First-principles data

| formula | space group | case | theory | average volume per atom [Å3/atom] | experiment |
|---|---|---|---|---|---|
| hexagonal MnCo5 | P-62m, No. 189 | - | r2SCAN | 11.2 | - |
| orthorhombic RbLuMgSe3 | Cmcm, No. 63 | - | r2SCAN+rVV10 | 28.4 | - |
| monoclinic Pu2Br2F3 | C2/m, No. 12 | - | r2SCAN | 20.0 | - |
| Cs2BeCl4 | Pnma | - | r2SCAN+rVV10 | 29.9 | - |
| CaYAgSe2S | Cmcm | - | r2SCAN | 23.4 | - |
| triclinic Cu2TiO4 | P1, No. 1 | - | r2SCAN | 10.3 | - |
| monoclinic GeIr2O6 | P2_1/c, No. 14 | - | r2SCAN | 10.2 | - |
| triclinic GaZr2MoN5 | P-1, No. 2 | - | r2SCAN | 12.1 | - |
| tetragonal GaAlN2 | P4/nmm, No. 129 | P = 2.5 GPa | SG4 | 8.7 | - |
| YScIn2N4 | P4mm | -2% biaxial strain in the (001) plane | r2SCAN | 12.6 | - |
| monoclinic Ge2As2S6ClF | Cm, No. 8 | - | HSE06+D3 | 25.4 | - |
| Na4BeAlSi4O12Cl | I-4 | - | r2SCAN | 14.3 | volume = 14.40 Å³/atom (293 K, diffraction) |
| orthorhombic Ga2SbP | Pmc2_1, No. 26 | - | HSE06 | 24.3 | - |
| monoclinic K2Mn2O3 | P2_1/c, No. 14 | - | r2SCAN+U | 15.9 | - |
| NaCa2 | P4/nmm | - | r2SCAN | 41.0 | - |
| rhombohedral ZnAs2Te | R3m, No. 160 | +0.5% equibiaxial strain in (0001) | HSE06+D3 | 24.8 | - |